Electron affinity
- Cu: 119 kJ/mol
- S: 200 kJ/mol
- Te: 190 kJ/mol
- Ir: 151 kJ/mol
- Li: 60 kJ/mol
- K: 48 kJ/mol
- O: 141 kJ/mol
- Hf: 17 kJ/mol
- Pr: 11 kJ/mol
- Ar: no stable anion